Computed values

DFT (PBEsol) run on B2 AlNi (No. 221) finished: orientation-averaged linear thermal expansion coefficient αL(300 K) = 11.81 ppm/K, overall Grueneisen parameter (T = 300 K) = 1.928, Cp at room temperature = 45.92 J/(mol K), S(298.15 K) = 51.50 J/(mol K); vs lab value: linear thermal expansion coefficient = 13.5 10⁻⁶/K (polycrystal, 293 to 473 K, push-rod dilatometry), heat capacity = 45.9 J/(mol K) (300 K), standard entropy = 54.1 J/(mol K) (cubic, 298 K)
DFT (PBEsol) run on tetragonal SnHfO4 (No. 109) finished: orientation-averaged linear thermal expansion coefficient αL(300 K) = 2.773 ppm/K, overall Grueneisen parameter (T = 300 K) = 0.663, Cp at room temperature = 115.14 J/(mol K), S(298.15 K) = 117.66 J/(mol K)
DFT (PBEsol) run on Mg2Si (Fm-3m) finished: orientation-averaged linear thermal expansion coefficient αL(300 K) = 13.91 ppm/K, overall Grueneisen parameter (T = 300 K) = 1.325, Cp at room temperature = 68.61 J/(mol K), S(298.15 K) = 76.77 J/(mol K); vs lab value: linear thermal expansion coefficient = 14.8 10⁻⁶/K (CaF2 type), Grüneisen parameter = 1.17 (polycrystal, 295 K, macroscopic value from thermal expansion and calorimetry), heat capacity = 67.86 J/(mol K) (C1 type, 298 K), standard entropy = 75 J/(mol K)
DFT (PBEsol) run on AgIr3 (Pm-3m) finished: orientation-averaged linear thermal expansion coefficient αL(300 K) = 9.381 ppm/K, overall Grueneisen parameter (T = 300 K) = 2.966, Cp at room temperature = 102.92 J/(mol K), S(298.15 K) = 159.68 J/(mol K)
DFT (PBEsol) run on cubic Ta (No. 229), at 12 GPa finished: orientation-averaged linear thermal expansion coefficient αL(300 K) = 5.429 ppm/K, overall Grueneisen parameter (T = 300 K) = 1.654, Cp at room temperature = 25.16 J/(mol K), S(298.15 K) = 38.90 J/(mol K); vs lab value: Ta (Im-3m) at ambient pressure: heat capacity = 25.3 J/(mol K) (273 to 373 K, mean over range), standard entropy = 41.5 J/(mol K) (298 K); Ta (bcc, Im-3m) at ambient pressure: Grüneisen parameter = 1.75; Ta (body-centered cubic, Im-3m) at ambient pressure: linear thermal expansion coefficient = 6.5 10⁻⁶/K
PET-OMAD-S (machine-learned potential) run on B2 AlRu (No. 221) finished: orientation-averaged linear thermal expansion coefficient αL(300 K) = 8.242 ppm/K, overall Grueneisen parameter (T = 300 K) = 1.806, Cp at room temperature = 44.98 J/(mol K), S(298.15 K) = 51.48 J/(mol K)
PET-OMAD-S (machine-learned potential) run on antifluorite Li2Te (No. 225) finished: orientation-averaged linear thermal expansion coefficient αL(300 K) = 19.16 ppm/K, overall Grueneisen parameter (T = 300 K) = 0.884, Cp at room temperature = 68.76 J/(mol K), S(298.15 K) = 93.51 J/(mol K)
DFT (PBEsol) run on cubic ordered CuI0.75Br0.25 (No. 215) finished: orientation-averaged linear thermal expansion coefficient αL(300 K) = 14.16 ppm/K, overall Grueneisen parameter (T = 300 K) = 1.318, Cp at room temperature = 49.34 J/(mol K), S(298.15 K) = 88.84 J/(mol K), refractive index difference ne − no = 0.000
PET-OMAD-S (machine-learned potential) run on NaCl-type SnAs finished: orientation-averaged linear thermal expansion coefficient αL(300 K) = 18.59 ppm/K, overall Grueneisen parameter (T = 300 K) = 2.221, Cp at room temperature = 50.58 J/(mol K), S(298.15 K) = 86.52 J/(mol K)
PET-OMAD-S (machine-learned potential) run on zinc-blende CdS (F-43m) finished: orientation-averaged linear thermal expansion coefficient αL(300 K) = 3.529 ppm/K, overall Grueneisen parameter (T = 300 K) = 0.411, Cp at room temperature = 46.42 J/(mol K), S(298.15 K) = 72.90 J/(mol K); vs lab value: CdS (P63mc): heat capacity = 47.3 J/(mol K) (298 K), standard entropy = 17 cal/(mol K) (298.16 K); CdS (hexagonal, P63mc): linear thermal expansion coefficient = 4 10⁻⁶/K (300 K); CdS (wurtzite, P63mc): Grüneisen parameter = -0.8 (low-temperature limit, from thermal expansion)
DFT (LDA) run on bcc Na, at 8 GPa finished: orientation-averaged linear thermal expansion coefficient αL(300 K) = 14.41 ppm/K, overall Grueneisen parameter (T = 300 K) = 0.834, Cp at room temperature = 24.39 J/(mol K), S(298.15 K) = 37.79 J/(mol K); vs lab value: Na (Im-3m) at ambient pressure: linear thermal expansion coefficient = 71 10⁻⁶/K (253 to 373 K), Grüneisen parameter = 1.25 (298 K, from thermal expansion data), standard entropy = 12.2 cal/(mol K) (298 K, heat capacity integration); Na (bcc, Im-3m) at ambient pressure: heat capacity = 28.28 J/(mol K)
PET-OMAD-S (machine-learned potential) run on antifluorite Na2S (Fm-3m) finished: orientation-averaged linear thermal expansion coefficient αL(300 K) = 32.08 ppm/K, overall Grueneisen parameter (T = 300 K) = 1.605, Cp at room temperature = 73.98 J/(mol K), S(298.15 K) = 97.59 J/(mol K); vs lab value: heat capacity = 82.8 J/(mol K) (298 K), standard entropy = 23.5 cal/(mol K) (298 K)
DFT (PBEsol) run on RbO3Br (R3m) (remark: doubtful) finished: orientation-averaged linear thermal expansion coefficient αL(300 K) = 54.91 ppm/K, overall Grueneisen parameter (T = 300 K) = 1.592, Cp at room temperature = 110.05 J/(mol K), S(298.15 K) = 157.60 J/(mol K); vs lab value: standard entropy = 161.1 J/(mol K) (298 K)
DFT (PBE) run on cubic Mg3CaO4 (No. 221) finished: orientation-averaged linear thermal expansion coefficient αL(300 K) = 15.10 ppm/K, overall Grueneisen parameter (T = 300 K) = 1.973, Cp at room temperature = 165.84 J/(mol K), S(298.15 K) = 147.36 J/(mol K)
PET-OMAD-S (machine-learned potential) run on cubic ordered Zn0.25Cd0.75Se (No. 215) finished: orientation-averaged linear thermal expansion coefficient αL(300 K) = 3.934 ppm/K, overall Grueneisen parameter (T = 300 K) = 0.426, Cp at room temperature = 48.04 J/(mol K), S(298.15 K) = 82.64 J/(mol K)
PET-OMAD-S (machine-learned potential) run on La4P3Te (Pm-3m) finished: orientation-averaged linear thermal expansion coefficient αL(300 K) = 9.635 ppm/K, overall Grueneisen parameter (T = 300 K) = 1.633, Cp at room temperature = 195.20 J/(mol K), S(298.15 K) = 320.72 J/(mol K)
PET-OMAD-S (machine-learned potential) run on cubic Al4OsCo3 (No. 229) finished: orientation-averaged linear thermal expansion coefficient αL(300 K) = 8.628 ppm/K, overall Grueneisen parameter (T = 300 K) = 1.671, Cp at room temperature = 175.68 J/(mol K), S(298.15 K) = 181.52 J/(mol K)
DFT (PBEsol) run on B1 LiF, at 15 GPa finished: orientation-averaged linear thermal expansion coefficient αL(300 K) = 15.02 ppm/K, overall Grueneisen parameter (T = 300 K) = 1.392, Cp at room temperature = 36.86 J/(mol K), S(298.15 K) = 26.48 J/(mol K); vs lab value: LiF (Fm-3m) at ambient pressure: Grüneisen parameter = 1.6 (298 K, thermodynamic Grüneisen parameter), heat capacity = 42 J/(mol K) (300 K), standard entropy = 35.65 J/(mol K) (298.15 K); LiF (cubic, Fm-3m) at ambient pressure: linear thermal expansion coefficient = 33.2 10⁻⁶/K (298 K)
DFT (PBEsol) run on cubic ordered InSb0.25As0.75 (No. 215) finished: orientation-averaged linear thermal expansion coefficient αL(300 K) = 5.297 ppm/K, overall Grueneisen parameter (T = 300 K) = 0.616, Cp at room temperature = 47.96 J/(mol K), S(298.15 K) = 81.28 J/(mol K)
PET-OMAD-S (machine-learned potential) run on rock-salt SrO (No. 225), at 6 GPa finished: orientation-averaged linear thermal expansion coefficient αL(300 K) = 8.035 ppm/K, overall Grueneisen parameter (T = 300 K) = 1.246, Cp at room temperature = 44.82 J/(mol K), S(298.15 K) = 52.76 J/(mol K); vs lab value: SrO (Fm-3m) at ambient pressure: linear thermal expansion coefficient = 13.7 10⁻⁶/K, heat capacity = 45.8 J/(mol K) (300 K), standard entropy = 54.4 J/(mol K) (298.15 K, evaluated compilation); SrO (rock salt, Fm-3m) at ambient pressure: Grüneisen parameter = 1.694 (298 K, thermodynamic, from expansion, bulk modulus and heat capacity)
PET-OMAD-S (machine-learned potential) run on NbVIr6 (Fm-3m) finished: orientation-averaged linear thermal expansion coefficient αL(300 K) = 7.836 ppm/K, overall Grueneisen parameter (T = 300 K) = 2.681, Cp at room temperature = 193.36 J/(mol K), S(298.15 K) = 267.44 J/(mol K)
DFT (PBEsol) run on rock-salt PbTe (No. 225), at 2 GPa finished: orientation-averaged linear thermal expansion coefficient αL(300 K) = 13.70 ppm/K, overall Grueneisen parameter (T = 300 K) = 1.744, Cp at room temperature = 50.32 J/(mol K), S(298.15 K) = 104.76 J/(mol K); vs lab value: PbTe (Fm-3m) at ambient pressure: linear thermal expansion coefficient = 19.8 10⁻⁶/K (298 K), standard entropy = 110 J/(mol K) (298 K); PbTe (cubic, Fm-3m) at ambient pressure: heat capacity = 50.6 J/(mol K) (298 K); PbTe (rocksalt, Fm-3m) at ambient pressure: Grüneisen parameter = 2.03 (X-ray diffraction)
PET-OMAD-S (machine-learned potential) run on tetragonal ordered CaTe0.5Se0.5 (No. 123) finished: orientation-averaged linear thermal expansion coefficient αL(300 K) = 13.47 ppm/K, overall Grueneisen parameter (T = 300 K) = 1.312, Cp at room temperature = 48.76 J/(mol K), S(298.15 K) = 77.42 J/(mol K)
DFT (PBEsol) run on rhombohedral Zr2LuB6 (No. 166) finished: orientation-averaged linear thermal expansion coefficient αL(300 K) = 5.031 ppm/K, overall Grueneisen parameter (T = 300 K) = 1.304, Cp at room temperature = 149.31 J/(mol K), S(298.15 K) = 118.17 J/(mol K)
DFT (PBEsol) run on purple gold (Al2Au) finished: orientation-averaged linear thermal expansion coefficient αL(300 K) = 10.29 ppm/K, overall Grueneisen parameter (T = 300 K) = 1.676, Cp at room temperature = 70.02 J/(mol K), S(298.15 K) = 89.91 J/(mol K)
DFT (PBEsol) run on B1 MgS finished: orientation-averaged linear thermal expansion coefficient αL(300 K) = 14.89 ppm/K, overall Grueneisen parameter (T = 300 K) = 1.643, Cp at room temperature = 45.98 J/(mol K), S(298.15 K) = 50.50 J/(mol K); vs lab value: linear thermal expansion coefficient = 14.6 10⁻⁶/K (cubic), heat capacity = 45.6 J/(mol K) (298.15 K, evaluated compilation), standard entropy = 50.3 J/(mol K) (niningerite, 298.15 K)
DFT (PBEsol) run on cubic ordered Ba0.75Sr0.25Te (No. 221) finished: orientation-averaged linear thermal expansion coefficient αL(300 K) = 15.03 ppm/K, overall Grueneisen parameter (T = 300 K) = 1.470, Cp at room temperature = 50.14 J/(mol K), S(298.15 K) = 98.66 J/(mol K)
PET-OMAD-S (machine-learned potential) run on monoclinic Mg2CaC3N6 (No. 12) finished: orientation-averaged linear thermal expansion coefficient αL(300 K) = 12.05 ppm/K, overall Grueneisen parameter (T = 300 K) = 1.248, Cp at room temperature = 202.4 J/(mol K), S(298.15 K) = 186.6 J/(mol K)
PET-OMAD-S (machine-learned potential) run on body-centered cubic Sr finished: orientation-averaged linear thermal expansion coefficient αL(300 K) = 31.80 ppm/K, overall Grueneisen parameter (T = 300 K) = 1.381, Cp at room temperature = 25.64 J/(mol K), S(298.15 K) = 52.87 J/(mol K); vs lab value: Sr (Fm-3m): Grüneisen parameter = 0.93, heat capacity = 26.4 J/(mol K) (298 K), standard entropy = 54.4 J/(mol K) (298 K); Sr (fcc, Fm-3m): linear thermal expansion coefficient = 23 10⁻⁶/K (293 K)
DFT (PBEsol) run on rock-salt KBr (No. 225) finished: orientation-averaged linear thermal expansion coefficient αL(300 K) = 38.57 ppm/K, overall Grueneisen parameter (T = 300 K) = 1.586, Cp at room temperature = 51.72 J/(mol K), S(298.15 K) = 95.64 J/(mol K); vs lab value: linear thermal expansion coefficient = 38.7 10⁻⁶/K (NaCl structure, 290 K, optical interference), Grüneisen parameter = 1.49 (high-temperature limit, thermal expansion data), heat capacity = 52.3 J/(mol K) (298 K), standard entropy = 96.65 J/(mol K) (298 K)
PET-OMAD-S (machine-learned potential) run on chalcopyrite InCuTe2 finished: orientation-averaged linear thermal expansion coefficient αL(300 K) = 7.561 ppm/K, overall Grueneisen parameter (T = 300 K) = 0.815, Cp at room temperature = 97.24 J/(mol K), S(298.15 K) = 175.88 J/(mol K); vs lab value: linear thermal expansion coefficient = 8.6 10⁻⁶/K (300 K, quoted from Petrov and Shtrum), standard entropy = 180.8 J/(mol K) (298 K, integrated from measured Cp, low-temperature calorimetry)
DFT (PBE) run on rock-salt RbBr (Fm-3m) finished: orientation-averaged linear thermal expansion coefficient αL(300 K) = 43.46 ppm/K, overall Grueneisen parameter (T = 300 K) = 1.639, Cp at room temperature = 52.64 J/(mol K), S(298.15 K) = 111.38 J/(mol K); vs lab value: linear thermal expansion coefficient = 38 10⁻⁶/K (NaCl type), Grüneisen parameter = 1.45 (rock-salt, single crystal, 270 K, from measured expansion, with interpolated compressibility), heat capacity = 52.8 J/(mol K) (298.15 K, evaluated compilation), standard entropy = 109.96 J/(mol K) (298 K)